{"formula": "chalcopyrite MgSiP2", "sg": "I-42d", "case": "-2.25% uniaxial strain along [001]", "experiment": "unstrained MgSiP2 (I-42d): volume 20.65 Å³/atom (diffraction)", "xc": "DFT-r2SCAN", "volume [Å^3/atom]": 20.6}
{"formula": "BiBa₂At", "sg": "No. 166", "xc": "r2SCAN+rVV10", "me* in the ab plane [m_0]": 0.40, "effective electron mass in the c direction [m_0]": 0.39}
{"formula": "Al₄InS₇", "sg": "No. 31", "xc": "DFT-r2SCAN", "average second-order on-site IFC of In atoms [N/m]": 79, "average second-order on-site IFC of Al atoms [N/m]": 207, "average second-order on-site IFC of S atoms [N/m]": 153}
{"formula": "ZrRhCuIn", "sg": "F-43m", "xc": "DFT-r2SCAN", "G [GPa]": 45.2, "tensile modulus [GPa]": 123, "Poisson coefficient": 0.37, "theoretical density [g/cm3]": 9.22, "bulk modulus under hydrostatic loading [GPa]": 154, "universal anisotropy": 0.96}
{"formula": "PaLiNaSe₃", "sg": "No. 11", "xc": "r2SCAN+rVV10", "total magnetic moment per atom [μB per atom]": 0.00}
{"formula": "La6ZnIn5", "sg": "Cmmm", "xc": "DFT-r2SCAN", "L*": 82, "CIE a*": -5, "CIELAB b*": 2, "CIELAB chroma C*": 5}
{"formula": "AlIn₂N₃", "sg": "No. 36", "case": "N on the Al site (N_Al)", "xc": "DFT-HSE06", "remark": "further charges may be stable", "double donor level (+2/+1) above Ev [eV]": 0.90, "double donor level (+2/+1) below Ec [eV]": 1.16}
{"formula": "Na2ReBr6", "sg": "R-3", "xc": "r2SCAN+rVV10", "Re 5d electron count per atom (filled states)": 5.1, "occupied Re 5d band centre relative to the VBM [eV]": -2.78, "Br 4p electron count per atom (filled states)": 5.4, "occupied Br 4p band centre relative to the VBM [eV]": -2.23}
{"formula": "Mg₃SrSiN₄", "sg": "No. 88", "case": "Sr monovacancy (V_Sr)", "xc": "DFT-HSE06", "remark": "further charges may be stable", "double acceptor level (-1/-2) above Ev [eV]": 0.64, "double acceptor level (-1/-2) below Ec [eV]": 3.12}
{"formula": "CuPt₅Mg₂", "sg": "No. 139", "xc": "PET-OMAD-S (machine-learned potential)", "volume [Å^3/atom]": 14.6}
{"formula": "Se₂S", "sg": "No. 4", "xc": "HSE06+D3", "remark": "doubtful: it relaxed to a cell whose proportions differ from the given one's by over 8%", "theoretical Eg [eV]": 2.62}
{"formula": "PbHgTi₁₀Sb₄", "sg": "No. 97", "xc": "DFT-r2SCAN", "theoretical density [g/cm3]": 7.60, "energy relative to competing phases [meV atom⁻¹]": 12, "cohesive energy per atom [eV atom⁻¹]": 4.20, "electronic DOS g(EF) [per eV per atom]": 0.66}
{"formula": "Cr₂AlC(0001) on a PbSe(111) substrate", "xc": "r2SCAN+rVV10", "remark": "this method failed a lab check: work of separation", "work of separation (WoS) [J/m2]": 2.52}
{"formula": "ZnKRb₂F₆", "sg": "No. 87", "xc": "DFT-r2SCAN", "unscreened free-carrier plasma energy ħω_p [eV]": 0.94, "lowest-energy plasmon [eV]": 0.74, "optical transparency window width ΔE above the plasmon [eV]": 0.43, "solar absorptivity of the opaque material [%]": 90, "light transmittance τv of a 10 nm layer [%]": 97, "spectral extent of optical hyperbolicity [eV]": 0.13}
{"formula": "AlBNP", "sg": "No. 156", "case": "at a pressure of 20 GPa", "xc": "DFT-PBEsol", "volume [Å^3/atom]": 10.4}
{"formula": "Ru₁₂La₂P₇", "sg": "No. 174", "xc": "DFT-r2SCAN", "unscreened free-carrier plasma energy ħω_p [eV]": 1.94, "lowest of the three principal unscreened plasma energies [eV]": 1.29, "lowest-energy plasmon [eV]": 20.94, "solar absorptivity of the opaque material [%]": 45, "light transmittance τv of a 10 nm layer [%]": 20, "spectral extent of optical hyperbolicity [eV]": 0.00}